DFT results

At the r²SCAN level, Fe3Ga4 in C2/m shows a maximum local magnetic moment of 2.54 μB, a spontaneous magnetization of 0.00 T, an unsigned degree of spin polarisation at EF of 0.00 % and an energy gain of the FM state over the most stable alternative spin configuration of -9 meV per magnetic atom. Experimentally, it has an ordered moment of 1.38 μB (base-centered monoclinic, powder, for Fe, Moessbauer spectroscopy) and a net moment of 0.643 μB/atom (at a low temperature, from the saturation magnetisation, on a single crystal).
At the r²SCAN+U level, TiV2O6 in Pmn21, #31 shows a maximum local magnetic moment of 0.79 μB, a spontaneous magnetization of 0.26 T and an energy gain of the FM state over the most stable alternative spin configuration of 7 meV per magnetic atom.